Simulation summary

[GGA-PBEsol] cubic RuSe2: minimum optical phonon frequency ω_min at the Γ point (imaginary modes negative) = 134.9 cm⁻¹, average linear thermal expansion coefficient at 300 K = 6.935 10⁻⁶/K, macroscopic Grüneisen parameter at 300 K = 1.533, Cp(300 K) = 69.12 J/(mol K), entropy at 298.15 K = 80.37 J/(mol K); vs measured: linear thermal expansion coefficient 8.87 10⁻⁶/K (powder, 298 K, X-ray diffraction), heat capacity 69.96 J/(mol K) (powder, 298.15 K, adiabatic calorimetry), standard entropy 81.6 J/(mol K) (pyrite type, 298 K)
[GGA-PBE] PdS (P42/mmc): minimum optical phonon frequency ω_min at the Γ point (imaginary modes negative) = 108.0 cm⁻¹, average linear thermal expansion coefficient at 300 K = 5.412 10⁻⁶/K, basal-plane linear expansion coefficient α⊥ at 300 K = 4.480 10⁻⁶/K, c-axis coefficient of thermal expansion (CTE) at 300 K = 7.277 10⁻⁶/K, macroscopic Grüneisen parameter at 300 K = 0.791, Cp(300 K) = 44.50 J/(mol K); vs measured: PdS (P42/m): heat capacity 43.64 J/(mol K) (298.15 K, adiabatic)
[GGA-PBEsol] HgCdTe2 (P-4m2): minimum optical phonon frequency ω_min at the Γ point (imaginary modes negative) = 25.57 cm⁻¹, macroscopic Grüneisen parameter at 300 K = 0.573, Cp(300 K) = 98.00 J/(mol K), entropy at 298.15 K = 201.56 J/(mol K)
[GGA-PBEsol] fluorite-type PbF2, at 10 GPa: minimum optical phonon frequency ω_min at the Γ point (imaginary modes negative) = 167.5 cm⁻¹, average linear thermal expansion coefficient at 300 K = 9.945 10⁻⁶/K, macroscopic Grüneisen parameter at 300 K = 1.463, Cp(300 K) = 70.02 J/(mol K), entropy at 298.15 K = 97.59 J/(mol K); vs measured: PbF2 (fluorite, Fm-3m) at ambient pressure: Grüneisen parameter 2.08 (thermal expansion data), heat capacity 74.28 J/(mol K) (300 K); PbF2 (β, Fm-3m) at ambient pressure: linear thermal expansion coefficient 29 10⁻⁶/K (300 K), standard entropy 114.4 J/(mol K) (298.15 K)